Simulation summary

Crystal & Space group & System & Method & Remark & Result & experiment \\
\hline
CrO₄W & Cmmm & - & PBEsol+U & - & frequency of the highest polar LO mode 790 cm^-1 & - \\
wurtzite gallium nitride & P6₃mc & Zn_{Ga}-B_{Ga} & HSE06 & - & net spin magnetic moment ms at defect charge 0 1 μB; net spin magnetic moment ms at defect charge -1 0 μB & - \\
CoFS & P2/m & (001) facet, half a plane of F termination above half a plane of Co, half a plane of F and S & r²SCAN & - & surface relaxation Δz of the outer F atoms (relative to the slab center, outward positive) 0.04 Å & - \\
O₆Pd₂Sn & C2/m & - & HSE06 & - & ion-clamped dielectric constant 6.57; n 2.56; birefringence 1.134; below-gap reflectance 0.192; electronic polarizability volume 16.4 Å³ per formula unit & - \\
Ca₂LaTe₄Y & P2/m & - & r2SCAN+rVV10 & - & 5p orbital population per Te atom (occupied states) 4.9; mean energy of the filled tellurium 5p states measured from the Fermi level -4.07 eV & - \\
AlMn₄Nb & F-43m & - & r²SCAN & - & average volume per atom 13.4 Å3/atom & - \\
GeLa₄Sb₂Te & P2/m & - & r2SCAN+rVV10 & - & average volume per atom 33.5 Å3/atom & - \\
Ti5Co6Cu & Immm & +3% uniaxial strain along [001] & PBEsol & - & near-Fermi-level density of states (DOS, window half-width ≈ 0.4 eV) 0.946 states/eV per atom; strain-induced change in total energy 3.817 meV atom⁻¹; longitudinal stress in uniaxial tension (+) or compression (−) 2.884 GPa & - \\
Co₄CuGaS₈ & F-43m & - & r2SCAN + spin-orbit coupling & The undoped crystal's own electrons and holes change the coefficient by 10 μV/K or more up to 10¹⁸ per cm³ at 600 K and up to 10²⁰ at 900 K, and the second set's often at heavier doping and lower temperature too. Those values, of which some even have their sign reversed, hang on the gap, and on giving electrons and holes the same relaxation time. r2SCAN usually makes a gap too narrow. HSE06 gives these bands a gap of 1.56 eV & S_undoped(600 K) -538 uV/K; S_undoped(900 K) -392 uV/K & - \\
Li5IrZn2 & R-3m & - & r²SCAN & - & theoretical density 4.91 g/cc; decomposition energy (negative if stable) 19 meV atom⁻¹; E_coh 2.43 eV/atom; D(EF) 0.36 per eV per atom & - \\
CCuFeSc₂ & P4/mmm & - & r2SCAN + spin-orbit coupling & - & orbital magnetic moment of copper with spins along c -0.003 μB; local orbital moment on Cu for spin quantisation along the a axis -0.001 μB & - \\
Br₈Ge₃Mn & R-3m & - & r2SCAN+U+rVV10 & - & E_exf 12.3 meV/Å^2; exfoliation energy per atom 56 meV atom⁻¹; ionisation energy of the monolayer 6.62 eV; monolayer electron affinity 3.77 eV & - \\
GaLa₂Te & R-3m & - & SevenNet-l3i5 (machine-learned potential) & doubtful: it relaxed to a cell whose proportions differ from the given one's by over 8% & average volume per atom 33.5 Å3/atom & - \\
CV₂ & Pbcn & at 2.5 GPa & MACE-MPA-0 (machine-learned potential) & - & average volume per atom 10.8 Å3/atom & CV2 (Pbcn) at ambient pressure: volume 10.99 Å³/atom (diffraction) \\
Ir₂O₁₂Y₅ & C2/m & (001) facet, Y termination above 2 O & r²SCAN & - & work function Φ 1.82 eV & - \\
CaV2O4 & R3m & - & r2SCAN+U & - & mean Ca Bader volume 11.8 Å3; mean V Bader volume 8.8 Å3; mean O Bader volume 13.8 Å3 & - \\
Ba₅F₁₉Fe₃ & I4/m & - & r2SCAN+U & - & average volume per atom 15.7 Å3/atom & - \\
Bi3SBr7 & P3m1 & - & r2SCAN+rVV10 & - & mean Bi Bader volume 22.2 Å3; mean S Bader volume 32.1 Å3; mean Br Bader volume 38.1 Å3 & - \\
In4AlAs3Sb2 & R3m & (11-20) surface, 6.5 Å film & PET-OMat-S (machine-learned potential) & - & surface energy γ 0.40 J/m² & - \\
ordered AgTe₀.₅S₀.₅ & P1 & - & r2SCAN+rVV10 & - & average volume per atom 23.6 Å3/atom & - \\
CoNPt & R-3m & - & r²SCAN & - & computed band gap with SOC 0.00 eV & - \\
C(111) (Fd-3m)/ZnO(0001)A (P6₃mc) junction & - & - & r2SCAN+rVV10 & - & shortest nearest-neighbor distance across the interface 1.35 Å & - \\
Nb2MnSi2 & P4/mbm & - & r²SCAN & - & DOS(EF) 0.38 per eV per atom & - \\
GeScTa & P4/nmm & - & r²SCAN & - & 11 component of the elastic stiffness tensor in Voigt notation 168 GPa; 12 component of the elastic stiffness tensor in Voigt notation 149 GPa; 13 component of the elastic stiffness tensor in Voigt notation 67.9 GPa; 33 component of the elastic stiffness tensor in Voigt notation 239 GPa; 44 component of the elastic stiffness tensor in Voigt notation 66.8 GPa; 66 component of the elastic stiffness tensor in Voigt notation 130 GPa & - \\